Calculated properties

According to r²SCAN+rVV10 with HSE06 band edges, the SnSe2(0001) (P-3m1)/HfSe2(0001) (P-3m1) interface has a band offset VBM(SnSe2) − VBM(HfSe2) of -0.52 eV and a band offset CBM(SnSe2) − CBM(HfSe2) of -0.25 eV.
At the r²SCAN+U+rVV10 level, MnCl2·H2O (Pnma) shows a VB1–VB2 splitting in the spin channel of the VBM of 0.03 eV.
According to DFT (r2SCAN), alpha-Bi2O3 (P21/c) (evaluated at temperature T = 300 K) has a median mean free path (MFP) of heat-conducting phonons of 15 nm, a median group speed of heat-conducting phonon modes of 1.6 km/s and a thermal-conductivity-weighted median phonon lifetime of 9.4 ps.
According to DFT (LDA), PbPdPt2O6 (Cmmm) has a cell volume per atom of 12.1 Å³/atom.
According to DFT (r2SCAN), CsNdCdTe3 (Cmcm) has a r2SCAN phonon thermal conductivity in the a direction at 300 K from Boltzmann transport theory of 1.08 W m⁻¹ K⁻¹, a phonon thermal conductivity along b at 300 K from r²SCAN Boltzmann transport calculations of 0.28 W m⁻¹ K⁻¹, a κ_L along c at 300 K (r2SCAN-BTE) of 0.65 W m⁻¹ K⁻¹, a Λ at κ_cum/κ_L = 0.5 (r2SCAN phonon BTE, 300 K) of 9.6 nm, an isotropic average of the lattice thermal conductivity tensor at 300 K without isotopic disorder (phonon Boltzmann equation, r2SCAN meta-GGA) of 0.67 W m⁻¹ K⁻¹ and a fractional four-phonon contribution to the inverse lifetime of heat-carrying phonons at 300 K from Boltzmann transport theory at the r2SCAN level of 16.8 %.
According to r²SCAN+rVV10, HgBeTe2 (Pna21) (evaluated at temperature T = 300 K) has a lattice contribution to the thermal conductivity of 1.5 W m⁻¹ K⁻¹, an isotopically pure lattice thermal conductivity of 1.5 W m⁻¹ K⁻¹, a phonon thermal conductivity κ_ph in grains of size 100 nm of 0.75 W m⁻¹ K⁻¹, a lattice thermal diffusivity α_L of 1.1 mm²/s, a constant-volume heat capacity of 1.36 MJ/(m³ K) and a heat-capacity-weighted mean anharmonic linewidth relative to frequency (%) of 2.2.
According to DFT (r2SCAN), ScRuPtIn (F-43m) has an In 5s orbital occupancy per atom of 1.1, a mean energy of the filled indium 5s states measured from the Fermi level of -6.90 eV, an In 5p orbital occupancy per atom of 2.3 and a mean energy of the filled indium 5p states measured from the Fermi level of -3.79 eV.
At the r²SCAN+rVV10 level, (NO)(BrOF4) (Pnma) shows an electron effective mass along [010] of 4.8 m0 and an effective electron mass in the c direction of 12 m0.
According to DFT (r2SCAN), Co4IrGa5 (P4/mmm) has a ρ × λ (worst axis) of 34.5 ×10⁻¹⁶ Ω m².
At the Boltzmann transport at a constant relaxation time (r²SCAN's bands fitted to HSE06's, with spin-orbit coupling) level, Ag2InGaS4 (I-4) (temperature: 600, bands: hse06, doping: 19) shows a Seebeck coefficient at 600 K and an electron concentration of 10¹⁹ cm⁻³ in the constant relaxation time approximation of -182 uV/K, a conductivity effective mass m*_c for 10¹⁹ cm⁻³ n-type doping at 600 K of 0.21 m0, a Fermi surface complexity factor at an electron concentration of 10¹⁹ cm⁻³ and 600 K of 0.8, a maximum n-type power factor at 600 K (τ = 10 fs) of 4.6 μW/(cm K²), a doping-optimised n-type power factor along the most favourable axis at 600 K for a 10 fs scattering time of 4.8 μW/(cm K²) and an n-type PF_best/PF_worst at 600 K and the optimal doping for the best axis of 1.0.
At the DFT (r2SCAN) level, Co3As (Cmcm) shows a hyperbolic bandwidth of 0.00 eV and a ⟨ε_2^inter⟩ (800–2500 nm) of 45.
At the DFT (r2SCAN) level, Fe4CoPt3 (P4/mmm) shows a formation enthalpy of -0.25 eV atom⁻¹.
At the r²SCAN+rVV10 level, the (010) Ca3Se2S surface (Cc) shows a γ_surf of 0.62 J/m².
According to r²SCAN+rVV10, NH4Li(H2PO4)2 (P21/c) has a P 3p orbital occupancy per atom of 1.1, a normalized first moment of the occupied P 3p projected density of states about the VBM of -4.98 eV, an O 2p orbital occupancy per atom of 5.0, a normalized first moment of the occupied O 2p projected density of states about the VBM of -2.68 eV, a N 2p orbital occupancy per atom of 4.2 and a normalized first moment of the occupied N 2p projected density of states about the VBM of -6.42 eV.
According to DFT (r2SCAN), the 193Ir Mössbauer spectrum of Sr2Ir3ZnSn4 (P-4m2) has a site-averaged isomer shift δ_IS (rel. to Ir metal) of 0.10 mm/s.
At the r²SCAN+rVV10 level, BaTiSi3O9(0001) (P-6c2) grown on Si(111) (Fd-3m) shows an interface separation energy of 3.15 J/m², a smallest cross-interface atomic separation of 1.65 Å and an interfacial dipole of -0.151 eV.
At the r²SCAN+rVV10 level, NaSr2AcTe4 (P2/m) shows an electric field gradient V_zz at Na of 0.074 ×10²¹ V/m², a η of the EFG at Na of 0.20, a Na quadrupolar coupling magnitude of 0.187 MHz, a highest ν_NQR(Na) of 0.094 MHz, an electric field gradient V_zz at Ac of -9.42 ×10²¹ V/m² and a η of the EFG at Ac of 0.13.
According to B3LYP, CaSi2B2O8 (Pnma) has a static dielectric constant ε_0 of 7.2. Experimentally, CaSi2B2O8 (Pnma) has a static permittivity of 6.74 (by parallel-plate capacitance, on a single crystal).
At the DFT (r2SCAN) level, TaV5Cr6 (Cmmm) shows an electric field gradient V_zz at Ta of 2.19 ×10²¹ V/m², a η of the EFG at Ta of 0.15, a Ta quadrupolar coupling magnitude of 168 MHz and a highest ν_NQR(Ta) of 35.9 MHz.
According to r²SCAN+rVV10, RbCdPuBr6 (P-31c) has a nearest-neighbour bond length d(Cd–Br) of 2.78 Å, a nearest-neighbour bond length d(Pu–Br) of 2.88 Å and a nearest-neighbour bond length d(Rb–Br) of 3.36 Å.
According to DFT (r2SCAN), YCu2Al2 (I4/mmm) has a C11 of 164 GPa, a C12 of 58.3 GPa, a C13 of 84.2 GPa, a C33 of 145 GPa, a C44 of 62.2 GPa and a C66 of 51.9 GPa.
According to DFT (PBEsol), Zr4Sc2C3 (C2/m) has a cell volume per atom of 16.9 Å³/atom.
At the r²SCAN+rVV10 level, the Sb(0001)/ML SnSe2 contact shows an unrelaxed work of separation W_sep of 0.277 J/m², a vertical separation d_z at the interface of 3.252 Å, a contact work function of 4.354 eV and a vacuum-level shift ΔE_vac upon sheet adsorption of 0.830 eV.
At the DFT (r2SCAN) level, LiTbCu2P2 (P-3m1) shows a C11 of 239 GPa, a C12 of 60.8 GPa, a C13 of 41.2 GPa, a C33 of 129 GPa, a C44 of 53.3 GPa and a C14 of -29.2 GPa.
At the DFT (r2SCAN) level, BaAu12Al6 (R-3m) shows a Drude plasma frequency of 5.13 eV, a square root of the mean-square Fermi velocity of 8.51 ×10⁵ m/s, a ρλ of 16.7 ×10⁻¹⁶ Ω m², an ω_p,min of 4.74 eV, a maximum Drude plasma frequency of 5.83 eV and a ρ_0λ along the best axis of 13.2 ×10⁻¹⁶ Ω m².
According to r²SCAN+rVV10, GeVTe3 (P-1) has a maximum sphere-projected spin moment of 1.99 μ_B.
At the DFT (r2SCAN) level, TiRhZn6 (P-6m2) shows an electric field gradient V_zz at Ti of 3.53 ×10²¹ V/m², a η of the EFG at Ti of 0.00, a Ti quadrupolar coupling magnitude of 21.1 MHz, a highest ν_NQR(Ti) of 4.52 MHz, an electric field gradient V_zz at Rh of -0.92 ×10²¹ V/m² and a η of the EFG at Rh of 0.00.
At the DFT (r2SCAN) level, ordered Hf0.5Ti0.5Al (P4/mmm) shows an elastic shear modulus of 72.9 GPa, a Young's modulus E of 180 GPa, a lateral contraction ratio ν of 0.24, a theoretical density of 6.68 g cm⁻³, a hydrostatic bulk modulus of 114 GPa and a universal anisotropy factor A_U of 1.0.
According to hybrid DFT (HSE06), Ti2Ru2CoCuAl2 (I-4) has a DOS near E_F (about ±0.4 eV) of 0.310 states/eV per atom.
According to DFT (r2SCAN), Ca2Au7Ga2 (C2/m) has an Au 5d orbital occupancy per atom of 9.7, a mean energy of the filled gold 5d states measured from the Fermi level of -4.79 eV, a Ga 4s orbital occupancy per atom of 1.5, a mean energy of the filled gallium 4s states measured from the Fermi level of -6.69 eV, a Ga 4p orbital occupancy per atom of 2.6 and a mean energy of the filled gallium 4p states measured from the Fermi level of -3.60 eV.
According to r²SCAN+rVV10 with HSE06 band edges, Zr(Tb) in BaTb2S4 (Pnma) (4c site (0.08, 0.25, 0.9)) (remark: further charges may be stable) has a PL FWHM (300 K, hole capture, initial charge 0) of 0.33 eV.
According to DFT (r2SCAN), CsMoO2(PO4) (Fddd) has a C44 of 21.7 GPa, a C55 of 25.5 GPa and a C66 of 27.8 GPa.